First-principles data

rubidium lithium zinc oxide RbLiZn3O4 in Cm by r2SCAN meta-GGA (remark: without LO-TO splitting) => highest-frequency Γ mode without LO–TO splitting 623 cm^-1
lanthanum gold germanide LaAuGe in P-6m2 by r2SCAN meta-GGA => lanthanum 5d occupation number per atom 2.0, band center ε_5d − EF of occupied La states -2.47 eV, lanthanum 4f occupation number per atom 0.2, band center ε_4f − EF of occupied La states -1.78 eV, gold 5d occupation number per atom 9.5, band center ε_5d − EF of occupied Au states -5.16 eV
Tl2SrNpF8 in Pmmm by r2SCAN+U => E_above_hull 24 meV per atom, ρ_calc 6.83 g/cc
KNaS2O7 in P-1 by r2SCAN meta-GGA => avg. Bader vol. (K) 19.8 Å^3, avg. Bader vol. (Na) 8.5 Å^3, avg. Bader vol. (S) 3.8 Å^3, avg. Bader vol. (O) 16.7 Å^3
intermetallic Nb5Mo3 in P4/mmm by r2SCAN meta-GGA => frequency of the lowest Γ-point optical mode (negative values denote imaginary frequencies) 49.64 cm^-1
LiSrPO4 in P61, at T = 300 K by r2SCAN meta-GGA => κL along a in a single 100 nm grain 1.3 W m⁻¹ K⁻¹, lattice thermal conductivity along the b axis within a single 100 nm grain 1.3 W m⁻¹ K⁻¹, single-grain lattice thermal conductivity κl (c axis, 100 nm grain) 1.5 W m⁻¹ K⁻¹
In4NAs3 in Pmm2, on the lattice of In4NP3 by HSE06 hybrid DFT => mean density of states in a window of roughly ±0.2 eV centred on EF 0.017 states/eV per atom
rubidium strontium thulium bromide RbSrTmBr6 in P-31c by r2SCAN+rVV10 => mn* parallel to the (001) plane 3.1 m_0, electron effective mass along c 15 m_0
intermetallic BaAu6Al in P4/mmm by r2SCAN meta-GGA => Au–Al nearest-neighbor distance 2.61 Å, shortest Au–Au bond length 2.72 Å, Ba–Au nearest-neighbor distance 3.33 Å
SrLaScO4 in I4mm by DFT (PBEsol) => electron effective mass 0.71 m_0
intermetallic BaSrIn2Sn2 in P63/mmc by r2SCAN meta-GGA => shear elastic modulus 24.7 GPa, Young modulus 60.7 GPa, negative ratio of transverse to axial strain 0.23, ρ_calc 5.79 g/cc, hydrostatic bulk modulus 35.7 GPa, universal anisotropy factor AU 0.41
AgRu(SO4)2 in C2/m, ruthenium-99 Mössbauer spectra by r2SCAN meta-GGA => isomeric shift of ruthenium referred to Ru metal -0.73 mm/s, nuclear quadrupole coupling constant of ruthenium -1.20 mm/s, Ru-site Vzz -15.5 ×10²¹ V/m², electric field gradient asymmetry η at the ruthenium nucleus 0.89
PbMg15Te16 in P-4m2, interstitial H by the study of a defect (r2SCAN, against HSE06's band edges) => defect formation energy E_f (EF at midgap, most favorable chemical potentials) 1.18 eV
Hf6PtAl2 in P-62m, +1.6% uniaxial strain along [1-100] by MVS => mean density of states in a window of roughly ±0.2 eV centred on EF 0.601 states/eV per atom
In8As3Sb5 in C222, -2.4% uniaxial strain along [100] by r2SCAN meta-GGA (remark: doubtful) => elastic strain energy 3.597 meV per atom
barium europium niobium oxide Ba2EuNbO6 in Fm-3m by r2SCAN meta-GGA (remark: has imaginary modes; without LO-TO splitting) => highest-frequency Γ mode without LO–TO splitting 799 cm^-1
K3Ce3PuSe8 in R-3m by r2SCAN+rVV10 => magnetization M 0.47 μ_B/atom
intermetallic Ta5Zn in P-62m by OFR2 => formation energy per atom 0.23 eV per atom
Sr4OF6 in P42/nmc, free holes by HSE06 + spin-orbit coupling (remark: The holes are so heavy that they may hop rather than move in bands, which the calculation assumes) => peak τ-scaled power factor σS²/τ at 300 K 2.0 ×10¹⁰ W/(m K² s), peak τ-scaled power factor σS²/τ at 600 K 1.1 ×10¹⁰ W/(m K² s)
V4ZnSnC2 in P-6m2 by DFT (PBEsol) => frequency of the lowest Γ-point optical mode (negative values denote imaginary frequencies) 83.60 cm^-1
MgPtPd2 in P4/mmm, -2% biaxial strain in the (001) plane by r2SCAN meta-GGA => frequency of the lowest Γ-point optical mode (negative values denote imaginary frequencies) 125.6 cm^-1
In5PBi2Sb2 in R3m, lattice parameters set to Ga5PBi2Sb2 values by DFT (PBEsol) (remark: without LO-TO splitting) => highest-frequency Γ mode without LO–TO splitting 341 cm^-1
NbOF3 in P212121 by HSE06 hybrid DFT => theoretical VBM–CBM gap 5.41 eV
lithium thorium tin selenide Li2ThSnSe4 in P2/m, under biaxial strain of -3% in the (001) plane by DFT (PBEsol) => atomic volume 23.0 Å³ per atom
rubidium silver tin bromide RbAgSnBr4 in P21/m by r2SCAN+rVV10 => tin 5p occupation number per atom 1.5, bromine 4p occupation number per atom 5.5, occupied Br 4p band center relative to the valence band maximum -2.00 eV
intermetallic Sr2MgRh in R3m by r2SCAN+rVV10 => Mg-site Vzz 2.02 ×10²¹ V/m², electric field gradient asymmetry η at the magnesium nucleus 0.00, unsigned quadrupole coupling constant (QCC) of Mg 9.71 MHz, highest NQR transition frequency for Mg 2.91 MHz, Rh-site Vzz 1.02 ×10²¹ V/m², electric field gradient asymmetry η at the rhodium nucleus 0.00
intermetallic Sc2Rh4GaAl in P4/mmm by r2SCAN meta-GGA => bulk modulus B 180 GPa
intermetallic YMgRhIn3 in Pmma by r2SCAN meta-GGA => imaginary part of the interband dielectric function at 3 eV 13, imaginary part of the interband dielectric function at 5 eV 6.7
NaBaEuSi3O9 in P212121 by r2SCAN meta-GGA => atomic volume 13.6 Å³ per atom [expt.: volume 13.52 Å³/atom (293 K, diffraction)]
Cs3CePm2S6 in C2/m by r2SCAN+rVV10 => DOS effective mass md* of the conduction band 0.91 m_0, Nc at 300 K 2.2e+19 cm^-3, energy separation to the next conduction band of the same spin 0.32 eV, exchange splitting between the conduction band minima of the two spin channels 0.04 eV, mdh* 19 m_0, valence-band effective DOS at 300 K 2e+21 cm^-3
Al3S4 in Fd-3m by r2SCAN meta-GGA => atomic volume 18.0 Å³ per atom
intermetallic Ba2Ag2In3 in C2/m by r2SCAN meta-GGA => Re(ε) at 633 nm -5.4, imaginary permittivity ε″ at 633 nm 15